Ca2PbCl6 [P-31c] by HSE06+D3 → atomic volume 30 Å³/atom
In3AlSb4 [R3m] by SOGGA → atomic volume 33 Å³/atom
GaIrRuSc [F-43m] by r2SCAN meta-GGA → atomic volume 15 Å³/atom
Sn4Sr [Imma] by r2SCAN meta-GGA → atomic volume 29 Å³/atom; vs experimental value: Sn4Sr (Cmcm): volume 28.32 Å³/atom (293 K, diffraction)
AlGa2N2As [P3m1] by WC → atomic volume 15 Å³/atom
VTiZrN3 [P312] by DFT (PBEsol) → atomic volume 10 Å³/atom
TlLa2ScO6 [P21/c] by r2SCAN meta-GGA → atomic volume 14 Å³/atom
AgBi4Te7 [P-3m1] by r2SCAN+rVV10 → atomic volume 33 Å³/atom